Simulation summary

orthorhombic BiMgZnO4 in #74 by r2SCAN → 2p orbital population per O atom (occupied states) 5.2, occupied O 2p band centre relative to the VBM -3.89 eV
tetragonal Ca2Pd4AlSi3 in #115 by r2SCAN → spectral width of the hyperbolic regime 0.00 eV, ⟨ε2^inter⟩ (800–2500 nm) 38
YAu2Si2 in P4/nmm by r2SCAN → real relative permittivity (n² − k²) at 633 nm 9.2, imaginary part of the dielectric function at 633 nm 26
Al2Si2O7 in C2/c, holes by HSE06 + spin-orbit coupling → S at carrier concentration 1e+18 cm⁻³ and T = 300 K 693 μV/K, S at carrier concentration 1e+19 cm⁻³ and T = 300 K 495 μV/K, S at carrier concentration 1e+20 cm⁻³ and T = 300 K 300 μV/K, S at carrier concentration 1e+21 cm⁻³ and T = 300 K 129 μV/K
Pd2CoIn in I4/mmm, double counting: fixed, kelvin: 600 by PBEsol+DMFT at 600 K with a fixed double counting, paramagnetic → paramagnetic DMFT band gap 0.0 eV, largest long-lived local moment of the paramagnet along a single axis from dynamical mean-field theory 1.90 μ_B, maximum DMFT instantaneous local moment √⟨m_z²⟩ 1.99 μ_B
triclinic Tl3SbS4 in #2 by r²SCAN+rVV10 → elastic modulus c24 -1.3 GPa, elastic modulus c25 0.2 GPa, elastic modulus c26 3.0 GPa, elastic modulus c34 2.1 GPa, elastic modulus c35 0.6 GPa, elastic modulus c36 -0.6 GPa
hcp Cd in P63/mmc by r2SCAN → volume-normalized absorption cross section of a small nanosphere in water (400–700 nm) 5.2 μm²/μm³, volume-normalized absorption cross section of a small nanosphere in water (700–1350 nm) 3.2 μm²/μm³
tetragonal BaAu2F12 in #115 by r²SCAN+rVV10 → calculated bandgap 2.38 eV
orthorhombic Y5Co5Al in #63 by r2SCAN → cell volume per atom 20.0 A^3/atom
cubic Si in #206, [111] axis strained uniaxially by -1.2% by Stillinger-Weber (force field) → cell volume per atom 18.0 A^3/atom; vs experiment: unstrained Si (Ia-3): volume = 18.26 Å³/atom (diffraction)
vertical TeO2/HfS3 heterostructure of monolayers by r²SCAN+rVV10 with HSE06 band edges (remark: this method failed a lab check: barrier for holes) → valence-band edge of the bottom layer above that of the top layer 0.040 eV
monoclinic MnSi2O5 in #15 by r²SCAN+U → elastic modulus c46 49.9 GPa
alpha-MgSO4, magnesium self-interstitial by r²SCAN with HSE06 band edges (remark: further charges may be stable) → ZPL (h⁺ capture at q = 0) 4.38 eV, reorganisation energy λ for hole capture by a centre of charge 0 1.83 eV, average vibrational quantum for hole capture by a center of charge 0 69 meV, lower bound on the electron–phonon coupling strength (Huang–Rhys S) for hole capture at defect charge 0 26.3, classical barrier ΔEb for non-radiative hole capture in the 0 charge state 0.89 eV, free-to-bound emission peak (radiative hole capture, initial q = 0) 2.55 eV
tetragonal Rb2PdI2Br4 in #139, electrons in the conduction band by r²SCAN + spin-orbit coupling (remark: The undoped crystal's own electrons and holes change the coefficient by 10 μV/K or more up to 10¹⁹ per cm³ at 600 K and up to 10¹⁹ at 900 K, and the second set's often at heavier doping and lower temperature too. Those values hang on the gap, and on giving electrons and holes the same relaxation time. r2SCAN usually makes a gap too narrow. HSE06 gives these bands a gap of 0.85 eV) → (S²σ/τ)_max at T = 300 K subject to abs(S) ≥ 100 μV/K 8.8 ×10¹⁰ W/(m K² s)
monoclinic Na2U3Se8 in #12 by r²SCAN+rVV10 → net μ_spin (SOC) 1.86 μB per formula unit
rhombohedral Cu3MgFe2O8 in #166 by r²SCAN+U → closest Fe–O contact distance 1.88 Å, closest Cu–O contact distance 1.99 Å, closest Mg–O contact distance 2.05 Å
trigonal Zn3Hg3Se5Te in #156 by PBEsol → bulk modulus 54 GPa
monoclinic Sr2MgCl6 in #14 by r²SCAN+rVV10 → energy above hull (E_hull) 2 meV atom⁻¹, E_coh 4.20 eV atom⁻¹, calculated density 3.06 g cm⁻³
orthorhombic ZnSc2In in #47 by PBEsol → resistivity ρ at 300 K 27.1 uOhm cm
Y13Mg2 in P-1 by r2SCAN → Fermi-level density of states 0.82 per eV per atom
monoclinic Pd8AgAs2 in #12 by r2SCAN → ρλ along the worst axis 18.2 ×10⁻¹⁶ Ω m²
rhombohedral CaY2Au4Zn in #166 by r2SCAN → unscreened Drude plasma energy 4.49 eV, minimum principal-axis bare plasma energy ħω_p,min 4.42 eV, lowest-energy plasmon 11.96 eV, localized surface plasmon resonance quality factor −ε1/ε2 at 633 nm 0.68, solar-weighted absorptance of an optically thick sample 33 %, T_vis of a 10 nm film 37 %
α-YSF, electrons in the conduction band by r²SCAN + spin-orbit coupling → maximum power factor per unit relaxation time (PF/τ) at 300 K 3.2 ×10¹⁰ W/(m K² s), maximum power factor per unit relaxation time (PF/τ) at 600 K 8.8 ×10¹⁰ W/(m K² s), maximum power factor per unit relaxation time (PF/τ) at 900 K 16 ×10¹⁰ W/(m K² s)
cubic LaCd(100)/3R-CuCrO2(1-102) stack by r²SCAN+rVV10 (remark: this method failed a lab check: work of separation) → W_sep 2.30 J/m2
rhombohedral Mn3Fe5 in #155 by r2SCAN → density of states within about 0.4 eV of the Fermi energy 0.774 states/eV per atom, spin polarisation of the electronic states near the Fermi level -55.61 %, maximum phonon frequency at Γ (simulation cell) 370.9 1/cm, max. atomic spin moment ms 3.506 μ_B
trigonal Sc2CH2 in #164, cell parameters taken from Sc2CF2 by HSE06+D3(BJ) → calculated bandgap 0.43 eV
LuY3O6 in C2 by r2SCAN → cell volume per atom 14.7 A^3/atom
trigonal TiSiC2 in #156 by LDA → θD^el 688.1 K
orthorhombic Na3Sr in #71 by r2SCAN → elastic modulus c11 12.5 GPa, elastic modulus c12 7.7 GPa, elastic modulus c13 7.7 GPa, elastic modulus c22 16.1 GPa, elastic modulus c23 3.0 GPa, elastic modulus c33 15.0 GPa
triclinic Sr2MnOS3 in #2 by r2SCAN → calculated density 3.67 g cm⁻³, E_hull (compound itself excluded from the hull) 74 meV atom⁻¹, E_coh 4.64 eV atom⁻¹
MgZn4Ga2 in P-1 by r2SCAN → spectral width of the hyperbolic regime 0.00 eV, ⟨ε2^inter⟩ (800–2500 nm) 69
cubic ScRhAgIn in #216 by r2SCAN (remark: metallic, and in good metals electrons carry most of the heat) → K/G 3.36, compressional wave velocity 4.50 km/s, shear-wave speed cs 2.08 km/s, average sound velocity 2.34 km/s, Debye temperature 267 K, minimal lattice thermal conductivity (k_min) 0.71 W m-1 K-1